DFT (r2SCAN) predicts that La2In3Si2 (C2/m, monoclinic) has a calculated bandgap energy of 0.00 eV. DSH gives NaRbSeO4 (I-4) a calculated bandgap energy of 9.38 eV. hybrid DFT (HSE06) predicts that Ba3Hf2ZrO9 (P-3m1, trigonal) has a calculated bandgap energy of 4.99 eV. DFT (r2SCAN) predicts that YMn2Si2 (I4/mmm, tetragonal) has a calculated bandgap energy of 0.00 eV. HSE06+D3(BJ) gives Te4As3PSe2 (Cm, monoclinic) a calculated bandgap energy of 0.73 eV. MS0 predicts that LuLaC2 (R-3m) has a calculated bandgap energy of 0.00 eV. hybrid DFT (HSE06) predicts that C14H12N2O3 (Cc, monoclinic) has a calculated bandgap energy of 2.69 eV. HISS gives wurtzite gallium monophosphide a calculated bandgap energy of 2.49 eV. In the lab, GaP (P63mc) shows a band gap of 2.19 eV (nanostructure, film, 10 K, photoluminescence excitation). DFT (r2SCAN) predicts that ScTi2Zn6 (P6/mmm, hexagonal) has a calculated bandgap energy of 0.00 eV. DD-PBE0 gives strontium dihydride (Pnma, orthorhombic) (lattice fixed to that of CaH2) a calculated bandgap energy of 4.56 eV. DFT (r2SCAN) predicts that Cu5MoRe3Te16 (P-42m, tetragonal) has a calculated bandgap energy of 0.00 eV. r2SCANh predicts that Ga3AlSb4 (Amm2, orthorhombic) has a calculated bandgap energy of 1.00 eV.